Within r²SCAN, CaYGa6 in Pmm2 is found to have a states at the Fermi level of 0.34 per eV per atom.

Ti6RhCu in Cmmm was studied in r²SCAN, where its density of states within about 0.4 eV of the Fermi level equals 1.052 states/eV per atom and its energy relative to the I4/mmm order equals 8.607 meV/atom.

Within HSE06, fergusonite gadolinium niobate is found to have a theoretical least direct gap of 5.38 eV. In the lab, GdNbO4 (C2/c) shows a band gap of 4.93 eV (monoclinic fergusonite, powder, UV-vis diffuse reflectance).

Within r²SCAN, Ba2RhIn2 in C2/m is found to have a mean Bader basin volume (Ba) of 31.2 Å³, a mean Bader basin volume (Rh) of 28.5 Å³ and a mean Bader basin volume (In) of 35.4 Å³.

Substitutional fluorine on the oxygen site in SrHOBr in C2/m (on 1 of 8 sublattice sites) was studied in PBEsol, where its theoretical widest gap near the Fermi level equals 4.035 eV and its theoretical gap between filled and empty levels equals 0.000 eV.

Within r²SCAN, cesium hexafluoroosmate(IV) in I4/mmm is found to have a sizes of spin moments (with spin-orbit coupling, Os) of 0.90 μB.

Within r²SCAN, LaInS3 in Pnma is found to have a rms displacement along one axis at 298 K (La) of 0.090 Å, a rms displacement along one axis at 298 K (In) of 0.092 Å and a rms displacement along one axis at 298 K (S) of 0.090 Å.

Within BEEF-vdW, U2SbAsSe2 in P21/m (2 + 2 superlattice) is found to have a net magnetic moment of 0.86 μB per atom.